When rhombohedral TiInSeS [R3m] is calculated with r2SCAN, the volume per atom is 22.1 Å3/atom. When tetragonal BaMgPd2Zn [I-4m2] is calculated with r2SCAN+SOC, the volume per atom is 22.0 Å3/atom. When orthorhombic Sr2Pt3 [Cmce] is calculated with r2SCAN, the volume per atom is 23.2 Å3/atom. When trigonal Cd4HgZnSe6 [P3m1] is calculated with MACE-MPA-0 (machine-learned potential), the volume per atom is 29.3 Å3/atom. When trigonal Ba2SeH2 [P-3m1] is calculated with HSE06, the volume per atom is 27.3 Å3/atom. When tetragonal ScZrGe [P4/nmm] is calculated with BEEF-vdW, the volume per atom is 21.1 Å3/atom. When Ga8C [Fmm2] is calculated with r2SCAN, the volume per atom is 18.3 Å3/atom. When ZnHgSe2 [P-4m2] is calculated with Stillinger-Weber (force field), the volume per atom is 25.3 Å3/atom. When orthorhombic WCo6Pt [Amm2] is calculated with r2SCAN, the volume per atom is 11.8 Å3/atom. When W3Mn [Pm-3n] is calculated with r2SCAN, the volume per atom is 15.2 Å3/atom. When monoclinic Pd4AuCuSn4 [Pm] is calculated with PBEsol, the volume per atom is 18.6 Å3/atom. When rhombohedral InHf2(PO4)3 [R-3c] is calculated with r2SCAN, the volume per atom is 14.7 Å3/atom. We ran PBEsol on trigonal Pd2CuNiIn4Bi2 [P3m1] (superlattice with 1/1 periodicity) and found that its volume per atom is 20.6 Å3/atom. We ran r2SCAN on KLiRuF6 [P312] and found that its volume per atom is 15.2 Å3/atom. We ran r2SCAN on tetragonal PdAuZn [I4mm] (under biaxial strain of +1.5% in the (001) plane) and found that its volume per atom is 15.2 Å3/atom. When LaPdAl11 [C2/m] is calculated with r2SCAN, the volume per atom is 17.4 Å3/atom. When tetragonal CuAg [P4/nmm] is calculated with PBEsol, the volume per atom is 14.0 Å3/atom. When monoclinic Sr3PbGe2Se8 [C2] is calculated with PET-OMAD-S (machine-learned potential), the volume per atom is 27.9 Å3/atom. We ran r2SCAN+U on monoclinic SrMnGa2O6 [C2/c] and found that its volume per atom is 12.9 Å3/atom. When rhombohedral ZnGa4ON4 [R3m] is calculated with r2SCAN, the volume per atom is 11.5 Å3/atom. We ran r2SCAN on orthorhombic YIn [Pnma] and found that its volume per atom is 27.0 Å3/atom. As measured, YIn (Pm-3m) has a volume of 27.65 Å³/atom (diffraction). When BaPt2Sb [R-3m] is calculated with r2SCAN+rVV10, the volume per atom is 25.3 Å3/atom. We ran r2SCAN on rhombohedral CaC2O2N2 [R3c] and found that its volume per atom is 11.0 Å3/atom. We ran r2SCAN on orthorhombic CoAg6Sn [Pmmn] and found that its volume per atom is 17.2 Å3/atom.